rev-vdW-DF2 run on 2H-MoTe2 (space group P63/mmc), +2% uniaxial strain along [11-20] finished: lowest optical phonon at the zone centre (negative if imaginary) = 24.13 cm⁻¹, mean lattice thermal conductivity at 300 K = 15.59 W/(m K), lattice thermal conductivity across the c axis at 300 K = 22.25 W/(m K), mean lattice thermal conductivity at 300 K with a single isotope of each element = 16.57 W/(m K) [experimental value: unstrained MoTe2 (P63/mmc): thermal conductivity = 2.5 W/(m K) (single crystal, along c, 300 K, TDTR), thermal conductivity = 19 W/(m K) (single crystal, in the basal plane, 300 K, beam-offset TDTR)]
DFT (PBEsol) run on RbCsHOBr (space group Cm) finished: lowest optical phonon at the zone centre (negative if imaginary) = 31.43 cm⁻¹, mean electronic relative permittivity = 2.661, long-wavelength refractive index (mean over directions) = 1.631
r2SCAN meta-GGA run on In2PdBa (space group Cmcm) finished: lowest optical phonon at the zone centre (negative if imaginary) = 50.57 cm⁻¹
HSE06 hybrid DFT run on RbTaF3 (space group Pm-3m), -2.25% biaxial strain in the (001) plane, other dimensions held finished: lowest optical phonon at the zone centre (negative if imaginary) = 77.63 cm⁻¹
rVV10 run on PbHfSe3Te (space group P3m1), +0.8% biaxial strain in the (0001) plane finished: lowest optical phonon at the zone centre (negative if imaginary) = 16.36 cm⁻¹
r2SCAN meta-GGA run on CdGeIn4O8 (space group R3m) finished: lowest optical phonon at the zone centre (negative if imaginary) = 77.25 cm⁻¹, mean electronic relative permittivity = 5.123, long-wavelength refractive index (mean over directions) = 2.263
HISS run on Ti3C2V (space group P63/mmc) finished: lowest optical phonon at the zone centre (negative if imaginary) = 38.16 cm⁻¹
r2SCAN meta-GGA run on In7P2As2Sb3 (space group R3m) finished: lowest optical phonon at the zone centre (negative if imaginary) = 22.92 cm⁻¹
DFT-LDA run on FrNa2AsO4 (space group I-42m) finished: lowest optical phonon at the zone centre (negative if imaginary) = 75.34 cm⁻¹
CHGNet 0.3.0 (machine-learned potential) run on AlIn3Sb4 (space group Pm) finished: lowest optical phonon at the zone centre (negative if imaginary) = 12.65 cm⁻¹
DFT-LDA run on ScInCs2S4 (space group P-3m1) finished: lowest optical phonon at the zone centre (negative if imaginary) = 47.69 cm⁻¹
DFT (PBEsol) run on Ti3Ir2ZnGaAl2 (space group Amm2) finished: lowest optical phonon at the zone centre (negative if imaginary) = 66.39 cm⁻¹, electron-phonon coupling constant λ = 0.643, electrons' mean free path at 300 K = 2.317 nm